Computed values

With r²SCAN+rVV10, we obtain for LiCuBr2 (space group I41/amd) a net moment of 0.00 μB per atom. Calculations on Rb2InSn3O8 (space group R-3m) with r2SCAN meta-GGA yield a density of 5.13 g/cm³, an energy above competing phases of 77 meV/atom, a cohesive energy of 4.34 eV/atom and a states at Fermi level of 0.07 per eV per atom. Calculations on TlLaF6 (space group C2/m) with r2SCAN meta-GGA yield an energy of formation of -3.23 eV per atom. With r2SCAN meta-GGA, we obtain for ThIr2Si2 (space group P4/nmm) a net moment of 0.00 μB per atom. With r2SCAN meta-GGA, we obtain for Ca4N2IBr (space group R-3m) a density of 3.81 g/cm³, an energy above competing phases of 5 meV/atom and a cohesive energy of 4.07 eV/atom. Calculations on Na3P11 (space group Pbcn) with r2SCAN meta-GGA yield a density of 2.12 g/cm³, an energy above competing phases of -6 meV/atom and a cohesive energy of 3.21 eV/atom. Calculations on Cs2KLiBr4 (space group P42/mcm) with r²SCAN+rVV10 yield a density of 3.55 g/cm³, an energy above competing phases of 82 meV/atom and a cohesive energy of 3.13 eV/atom. Calculations on CdTeMoO6 (space group P-421m) (+2.4% biaxial strain in the (001) plane, other dimensions held) with HSE06@PBE (remark: doubtful: the step to a band edge, which was taken from another method's bands, may not hold here) yield a calculated band gap of 4.65 eV. Measurements on unstrained CdTeMoO6 (tetragonal, P-421m) find a band gap of 3.59 eV. With SevenNet-0 (machine-learned potential), we obtain for lead fluorosilicate (space group R-3) (-1% biaxial strain parallel to (10-10)) a volume of 15.5 Å³ per atom. With HSE06, on the structure from r²SCAN, of the electrons alone, at long wavelengths, we obtain for NaCd(SCN)3 (space group P63/m) a birefringence in HSE06 of 0.226 and a refractive index in HSE06 of 1.587. With r2SCAN meta-GGA, we obtain for Ba2PCl (space group R-3m) (remark: doubtful) a hole mass (harmonic mean over directions) of 1.701 m_e. Calculations on NaScTi2O6 (space group P4/mmm) with r²SCAN+rVV10 (remark: doubtful: it includes the strain energy of another functional's geometry) yield an energy of formation of -3.13 eV per atom. With r²SCAN+rVV10, we obtain for PbMgP2S6 (space group R3) a net moment of 0.00 μB per atom. With r2SCAN meta-GGA, we obtain for CaOs4Al8 (space group I4/mmm) a net moment of 0.00 μB per atom. Calculations on β-Na2ThF6 with r²SCAN+rVV10 yield a net moment of 0.00 μB per atom. Calculations on an ultrathin sheet of HfSTe (space group P3m1) (4L) with rev-vdW-DF2 yield a cleavage energy of 0.38 J/m². Calculations on NaPrTc2O6 (space group Pmn21) with r2SCAN meta-GGA yield a largest altermagnetic splitting of 0.14 eV, a mean altermagnetic splitting of 0.014 eV and a lead of the best altermagnetic order over the best other of 60.9 meV per magnetic atom. Calculations on Y2SbAs (space group R-3m) with r²SCAN+rVV10, harmonic yield a lowest optical phonon at Γ (negative if imaginary) by r2SCAN of 126 cm⁻¹, a highest phonon at Γ without the LO shift by r2SCAN of 195 cm⁻¹, a lowest phonon among the waves that double the cell (negative if imaginary) by r2SCAN of 72 cm⁻¹, a most imaginary phonon (negative, or 0 if there is none) by r2SCAN of 0 cm⁻¹, a top of the phonon spectrum by r2SCAN of 211 cm⁻¹ and a mean phonon frequency by r2SCAN of 139 cm⁻¹. With HSE06 hybrid DFT, we obtain for KLu2F7 (space group Cmmm) a calculated band gap of 9.05 eV. Calculations on zircon-type PaSiO4 with r2SCAN meta-GGA yield an energy of formation of -3.41 eV per atom. Calculations on BaRhH3 (space group Pm-3m) with r2SCAN meta-GGA yield a net moment of 0.00 μB per atom. With DFT (PBEsol), we obtain for BaCu2S2 (space group I4/mmm) a volume of 18.3 Å³ per atom. As measured, BaCu2S2 (Pnma) has a volume of 19.51 Å³/atom (diffraction). With DFT (PBEsol), we obtain for SrPd (space group Cmcm) (on the lattice of LaPd) a calculated band gap of 0.00 eV. Calculations on Ba2Rh3Au (space group R-3m) with r²SCAN+rVV10 yield a net moment of 0.00 μB per atom.